Simulation summary

r²SCAN predicts that Ba$_{2}$Pd$_{6}$BP (R-3m, No. 166) has a n(Ba 5p) per atom summed over filled states of 6.0, a normalized first moment of the occupied Ba 5p projected density of states about E$_{F}$ of -13.48 eV, a n(Pd 4d) per atom summed over filled states of 9.4, a normalized first moment of the occupied Pd 4d projected density of states about E$_{F}$ of -3.06 eV, a n(B 2p) per atom summed over filled states of 2.5 and a normalized first moment of the occupied B 2p projected density of states about E$_{F}$ of -3.93 eV.
r2SCAN with HSE06 band edges predicts that a silicon self-interstitial (Si$_\text{i}$) in K$_{3}$ErSi$_{3}$O$_{8}$(OH)$_{2}$ (Pnma, No. 62) (in the growth that favours it most) (remark: further charges may be stable) has a formation energy at the VBM for charge state +2 of 0.93 eV, a formation energy at the VBM for charge state +1 of 4.53 eV and a formation energy at the VBM for charge state 0 of 9.59 eV.
r2SCAN+rVV10 gives C$_{7}$H$_{5}$CdN$_{3}$S$_{2}$ (P2$_{1}$/c, No. 14) a n(H 1s) per atom summed over filled states of 0.7, a hydrogen 1s band centre (filled states only, valence band top at zero) of -5.98 eV, a n(S 3p) per atom summed over filled states of 4.4 and a sulfur 3p band centre (filled states only, valence band top at zero) of -2.13 eV.
r²SCAN gives half-Heusler MgNiBi a resistivity ρ at 300 K of 10 μΩ·cm.
r2SCAN + spin-orbit coupling gives conduction-band electrons in Bi$_{4}$O$_{4}$Se$_{3}$ (Amm2, No. 38) (remark: The undoped crystal's own electrons and holes change the coefficient by 10 μV/K or more up to 10¹⁹ per cm³ at 600 K and up to 10²⁰ at 900 K, and the second set's often at heavier doping and lower temperature too. Those values, of which some even have their sign reversed, hang on the gap, and on giving electrons and holes the same relaxation time. r2SCAN usually makes a gap too narrow. HSE06 gives these bands a gap of 0.71 eV) a thermoelectric power (TEP) at 300 K with doping of 1e+18 per cubic centimetre of -480 μV/K, a thermoelectric power (TEP) at 300 K with doping of 1e+19 per cubic centimetre of -286 μV/K, a thermoelectric power (TEP) at 300 K with doping of 1e+20 per cubic centimetre of -112 μV/K and a thermoelectric power (TEP) at 300 K with doping of 1e+21 per cubic centimetre of -37 μV/K.
GGA-PBEsol gives ordered Mg$_{0.8}$Zn$_{0.2}$O (I4/mmm, No. 139) a birefringence Δn (n$_{e}$ − n$_{o}$) of -0.024.
r²SCAN gives KIrAsO$_{6}$ (P312, No. 149) an in-plane (ab) electron effective mass of 1.2 m_0 and an electron effective mass m$_{e}$* along the c direction of 13 m_0.
PET-OMat-S (machine-learned potential) predicts that NbNiCo$_{4}$ (F-43m, No. 216) has a shear modulus (VRH average) of 75.44 GPa, a VRH-averaged elastic modulus E of 199.3 GPa, a C$_{11}$ of 274.9 GPa, a C$_{12}$ of 140.4 GPa, a C$_{44}$ of 81.44 GPa and a VRH Poisson's ratio of 0.321.
HSE06 predicts that Rb$_{2}$YScSe$_{3}$S (Pm, No. 6) has a heat of formation of -1.9 eV per atom.
BLYP gives PdAuNiSn2 (P3m1) (+1% biaxial strain in the (10-10) plane, other dimensions held) a N(E) within ~0.2 eV of E$_{F}$ of 0.407 states/eV per atom.
HSE06 predicts that a (10-10)-oriented SrIrRh$_{2}$Ga$_{4}$ surface (R-3m, No. 166) (6.1 Å film) has a WF of 3.8 eV.
r²SCAN gives SrAl$_{2}$Sb$_{2}$O$_{7}$ (R32, No. 155) (at 300 K) a frequency at which the normalised accumulated lattice thermal conductivity for 100 nm crystallites reaches 50% of 62 1/cm and a frequency at which the normalised accumulated lattice thermal conductivity for 100 nm crystallites reaches 90% of 174 1/cm.
r²SCAN gives a (103)-oriented CaCoNiSi$_{2}$ surface (I-4m2, No. 119) (terminated by Co over Si) a WF of 3.8 eV.
r²SCAN gives Fe$_{3}$Rh$_{4}$Ir (Pmma, No. 51) a density of states at the Fermi energy of 0.73 per eV per atom.
Experiment gives KAsO3 (Pbcn) a volume of 15.79 Å³/atom (100 K, diffraction). r²SCAN gives potassium metaarsenate (Pbcn, No. 60) a volume per atom of 16 Å³ per atom.
Experiment gives HgCl2 (Pnma) an optical gap of 4.45 eV (300 K, optical absorption edge). optB86b-vdW predicts that mercuric chloride (Pnma, No. 62) has a calculated E$_{gap}$ of 2.7 eV.